{"formula": "AlLaCaO4", "sg": "No. 107", "xc": "r²SCAN", "constant-volume heat capacity at 50 K [J/(mol K)]": 18.2, "constant-volume heat capacity at 100 K [J/(mol K)]": 56.7, "constant-volume heat capacity at 200 K [J/(mol K)]": 109.2, "constant-volume heat capacity at 298 K [J/(mol K)]": 135.8, "constant-volume heat capacity at 600 K [J/(mol K)]": 162.4, "constant-volume heat capacity at 1000 K [J/(mol K)]": 170.1}
{"formula": "InCo2Ir2Hf2Si", "sg": "No. 115", "xc": "PBEsol+DMFT", "γ [mJ/(mol K²)]": 22.744}
{"formula": "LaRh2SnSb", "sg": "P4/nmm", "xc": "r²SCAN", "energy above the ground-state hull [meV per atom]": 0.0, "atomisation energy per atom [eV atom⁻¹]": 5.03, "electronic DOS g(EF) [per eV per atom]": 0.53, "unenhanced Sommerfeld coefficient γ [mJ/(mol K²)]": 6.20, "crystallographic density Dx [g/cm3]": 8.96, "ΔHf (incl. SOC) [eV atom⁻¹]": -0.906}
{"formula": "bulk Ni13In9", "xc": "r²SCAN", "reaction volume change ΔV/V0 (elements → compound) [%]": -14.57, "ΔfH [kJ/mol]": -268.0, "reaction energy for formation from competing phases [kJ/mol]": 118.4}
{"formula": "amorphous Ga0.26Ge0.2Se0.54", "xc": "r²SCAN+rVV10", "remark": "a learned potential made the glass", "S_vib at room temperature [k_B per atom]": 4.65, "vibrational zero-point energy [meV per atom]": 27.4}
{"formula": "ZnY", "sg": "No. 63", "xc": "r²SCAN", "energy above the ground-state hull [meV per atom]": 31, "atomisation energy per atom [eV atom⁻¹]": 3.15, "electronic DOS g(EF) [per eV per atom]": 0.87, "unenhanced Sommerfeld coefficient γ [mJ/(mol K²)]": 4.08, "crystallographic density Dx [g/cm3]": 5.46}
{"formula": "FeCaC", "case": "slab model of the (100) surface, thickness t ≈ 12 Å (ordered-cell indices), Sr substitution at the outermost Ca sites", "xc": "PBEsol+DMFT", "γ [mJ/(mol K²)]": 3.669}
{"formula": "Pb6SeS5", "sg": "No. 12", "xc": "r²SCAN+rVV10", "constant-volume heat capacity at 50 K [J/(mol K)]": 160, "constant-volume heat capacity at 100 K [J/(mol K)]": 240, "constant-volume heat capacity at 200 K [J/(mol K)]": 281, "constant-volume heat capacity at 298 K [J/(mol K)]": 290, "constant-volume heat capacity at 600 K [J/(mol K)]": 298, "constant-volume heat capacity at 1000 K [J/(mol K)]": 299}
{"formula": "V4N3(100)", "sg": "No. 139", "case": "4.0 Å slab", "xc": "PBEsol+DMFT", "γ [mJ/(mol K²)]": 11.389}
{"formula": "YIn2Sc3N6", "sg": "No. 10", "xc": "PBEsol", "lowest q = 0 optical phonon frequency ν_opt (minus sign if imaginary) [1/cm]": 116.9, "mean linear thermal expansivity at room temperature [10⁻⁶/K]": 9.848, "Grüneisen parameter at room temperature": 2.050, "molar heat capacity at constant pressure and 300 K [J/(mol K)]": 247.0, "S_298.15 [J/(mol K)]": 247.0}
{"formula": "AuGe2Te4", "sg": "No. 111", "xc": "r²SCAN+rVV10", "energy above the ground-state hull [meV per atom]": 116, "atomisation energy per atom [eV atom⁻¹]": 3.09, "electronic DOS g(EF) [per eV per atom]": 0.45, "unenhanced Sommerfeld coefficient γ [mJ/(mol K²)]": 7.49, "crystallographic density Dx [g/cm3]": 6.51, "ΔHf (incl. SOC) [eV atom⁻¹]": 0.049}
{"formula": "U4Ba3N9", "sg": "No. 166", "xc": "r²SCAN", "energy above the ground-state hull [meV per atom]": 0.0, "atomisation energy per atom [eV atom⁻¹]": 5.91, "electronic DOS g(EF) [per eV per atom]": 0.17, "unenhanced Sommerfeld coefficient γ [mJ/(mol K²)]": 6.2, "crystallographic density Dx [g/cm3]": 8.97, "ΔHf (incl. SOC) [eV atom⁻¹]": -1.506}
{"formula": "Pt3Mo", "sg": "No. 59", "xc": "r²SCAN", "energy above the ground-state hull [meV per atom]": 18, "atomisation energy per atom [eV atom⁻¹]": 5.97, "electronic DOS g(EF) [per eV per atom]": 0.71, "unenhanced Sommerfeld coefficient γ [mJ/(mol K²)]": 6.68, "crystallographic density Dx [g/cm3]": 18.61, "ΔHf (incl. SOC) [eV atom⁻¹]": -0.287}
{"formula": "Bi3Ba4", "sg": "No. 220", "xc": "r²SCAN+rVV10", "energy above the ground-state hull [meV per atom]": 22, "atomisation energy per atom [eV atom⁻¹]": 3.53, "electronic DOS g(EF) [per eV per atom]": 1.05, "unenhanced Sommerfeld coefficient γ [mJ/(mol K²)]": 17.36, "crystallographic density Dx [g/cm3]": 6.57, "ΔHf (incl. SOC) [eV atom⁻¹]": -1.193}
{"formula": "SnNbHfS6", "sg": "No. 149", "xc": "PBEsol+DMFT", "γ [mJ/(mol K²)]": 5.220}
{"formula": "In4Ca9N", "sg": "No. 87", "xc": "r²SCAN", "energy above the ground-state hull [meV per atom]": 44, "atomisation energy per atom [eV atom⁻¹]": 2.94, "electronic DOS g(EF) [per eV per atom]": 0.78, "unenhanced Sommerfeld coefficient γ [mJ/(mol K²)]": 25.9, "crystallographic density Dx [g/cm3]": 3.33}
{"formula": "Zr2Pd9Bi", "sg": "P4/mmm", "xc": "r²SCAN", "energy above the ground-state hull [meV per atom]": 9, "atomisation energy per atom [eV atom⁻¹]": 4.85, "electronic DOS g(EF) [per eV per atom]": 0.32, "unenhanced Sommerfeld coefficient γ [mJ/(mol K²)]": 9.0, "crystallographic density Dx [g/cm3]": 11.37, "ΔHf (incl. SOC) [eV atom⁻¹]": -0.622}
{"formula": "GaCuNi2", "sg": "No. 225", "xc": "r²SCAN", "energy above the ground-state hull [meV per atom]": 19, "atomisation energy per atom [eV atom⁻¹]": 4.25, "electronic DOS g(EF) [per eV per atom]": 0.60, "unenhanced Sommerfeld coefficient γ [mJ/(mol K²)]": 5.64, "crystallographic density Dx [g/cm3]": 9.19}
{"formula": "cobalt(III) phosphate (CoPO4)", "sg": "No. 33", "xc": "r²SCAN+U", "phonon entropy Sph(50 K) [J/(mol K)]": 15.0, "phonon entropy Sph(100 K) [J/(mol K)]": 37.2, "phonon entropy Sph(200 K) [J/(mol K)]": 79.2, "phonon entropy Sph(298 K) [J/(mol K)]": 114.0, "phonon entropy Sph(600 K) [J/(mol K)]": 194.4, "phonon entropy Sph(1000 K) [J/(mol K)]": 264.0}
{"formula": "Sc5Mn2Al4", "sg": "Pbam", "xc": "r²SCAN", "energy above the ground-state hull [meV per atom]": 80, "atomisation energy per atom [eV atom⁻¹]": 4.06, "electronic DOS g(EF) [per eV per atom]": 0.64, "unenhanced Sommerfeld coefficient γ [mJ/(mol K²)]": 16.7, "crystallographic density Dx [g/cm3]": 3.53}
{"formula": "IrBa6O", "sg": "No. 162", "xc": "r²SCAN+rVV10", "energy above the ground-state hull [meV per atom]": 102, "atomisation energy per atom [eV atom⁻¹]": 3.71, "electronic DOS g(EF) [per eV per atom]": 0.78, "unenhanced Sommerfeld coefficient γ [mJ/(mol K²)]": 14.72, "crystallographic density Dx [g/cm3]": 4.54, "ΔHf (incl. SOC) [eV atom⁻¹]": -0.714}
{"formula": "Hf3ZrZn2", "sg": "P4/mmm", "xc": "r²SCAN", "energy above the ground-state hull [meV per atom]": 59, "atomisation energy per atom [eV atom⁻¹]": 4.77, "electronic DOS g(EF) [per eV per atom]": 0.65, "unenhanced Sommerfeld coefficient γ [mJ/(mol K²)]": 9.24, "crystallographic density Dx [g/cm3]": 10.75, "ΔHf (incl. SOC) [eV atom⁻¹]": -0.151}
{"formula": "Ga2Zn3Sr", "sg": "No. 12", "xc": "r²SCAN", "energy above the ground-state hull [meV per atom]": 68, "atomisation energy per atom [eV atom⁻¹]": 2.29, "electronic DOS g(EF) [per eV per atom]": 0.32, "unenhanced Sommerfeld coefficient γ [mJ/(mol K²)]": 4.50, "crystallographic density Dx [g/cm3]": 6.00}
{"formula": "TlDy2", "sg": "No. 59", "xc": "r²SCAN", "electronic DOS g(EF) [per eV per atom]": 0.46, "unenhanced Sommerfeld coefficient γ [mJ/(mol K²)]": 3.27, "crystallographic density Dx [g/cm3]": 10.55, "net moment of the non-4f electrons [μB per formula unit]": 0.88, "ΔHf (incl. SOC) [eV atom⁻¹]": -0.421}
{"formula": "AlRu4Ge3", "sg": "No. 229", "xc": "PET-OMAD-S (machine-learned potential)", "mean linear thermal expansivity at room temperature [10⁻⁶/K]": 12.11, "Grüneisen parameter at room temperature": 2.695, "molar heat capacity at constant pressure and 300 K [J/(mol K)]": 190.80, "S_298.15 [J/(mol K)]": 243.60}
{"formula": "Ga3In8Ag2", "sg": "No. 65", "xc": "r²SCAN", "energy above the ground-state hull [meV per atom]": 59, "atomisation energy per atom [eV atom⁻¹]": 2.54, "electronic DOS g(EF) [per eV per atom]": 0.43, "unenhanced Sommerfeld coefficient γ [mJ/(mol K²)]": 13.1, "crystallographic density Dx [g/cm3]": 7.14}
{"formula": "zinc-blende ZnSe", "sg": "F-43m", "xc": "LDA", "mean linear thermal expansivity at room temperature [10⁻⁶/K]": 6.572, "Grüneisen parameter at room temperature": 0.782, "molar heat capacity at constant pressure and 300 K [J/(mol K)]": 47.32, "S_298.15 [J/(mol K)]": 70.88, "experiment": "linear thermal expansion coefficient = 7.6 10⁻⁶/K (zincblende), Grüneisen parameter = 0 (zincblende, low-temperature limit, from thermal expansion), heat capacity = 50 J/(mol K) (298 K, experimental value from handbooks), standard entropy = 16.8 cal/(mol K) (298 K)"}
{"formula": "Ga3NiSc2", "sg": "No. 8", "xc": "r²SCAN", "energy above the ground-state hull [meV per atom]": 42, "atomisation energy per atom [eV atom⁻¹]": 4.21, "electronic DOS g(EF) [per eV per atom]": 0.47, "unenhanced Sommerfeld coefficient γ [mJ/(mol K²)]": 6.72, "crystallographic density Dx [g/cm3]": 5.94}
{"formula": "AlGaIr2Ca2", "sg": "No. 72", "xc": "r²SCAN", "energy above the ground-state hull [meV per atom]": 63, "atomisation energy per atom [eV atom⁻¹]": 4.82, "electronic DOS g(EF) [per eV per atom]": 0.40, "unenhanced Sommerfeld coefficient γ [mJ/(mol K²)]": 5.70, "crystallographic density Dx [g/cm3]": 7.66, "ΔHf (incl. SOC) [eV atom⁻¹]": -0.651}
{"formula": "CuBSe2", "sg": "C2/m", "xc": "r²SCAN", "phonon entropy Sph(50 K) [J/(mol K)]": 16.8, "phonon entropy Sph(100 K) [J/(mol K)]": 44.8, "phonon entropy Sph(200 K) [J/(mol K)]": 89.6, "phonon entropy Sph(298 K) [J/(mol K)]": 121.6, "phonon entropy Sph(600 K) [J/(mol K)]": 184.8, "phonon entropy Sph(1000 K) [J/(mol K)]": 234.0}
{"formula": "RhIrP", "sg": "F-43m", "xc": "r²SCAN", "energy above the ground-state hull [meV per atom]": 0.0, "atomisation energy per atom [eV atom⁻¹]": 5.98, "electronic DOS g(EF) [per eV per atom]": 0.27, "unenhanced Sommerfeld coefficient γ [mJ/(mol K²)]": 1.92, "crystallographic density Dx [g/cm3]": 12.84, "ΔHf (incl. SOC) [eV atom⁻¹]": -0.647}
{"formula": "Zr6RhPt", "sg": "R-3", "xc": "r²SCAN", "energy above the ground-state hull [meV per atom]": 74, "atomisation energy per atom [eV atom⁻¹]": 6.12, "electronic DOS g(EF) [per eV per atom]": 1.12, "unenhanced Sommerfeld coefficient γ [mJ/(mol K²)]": 21.12, "crystallographic density Dx [g/cm3]": 8.74, "ΔHf (incl. SOC) [eV atom⁻¹]": -0.466}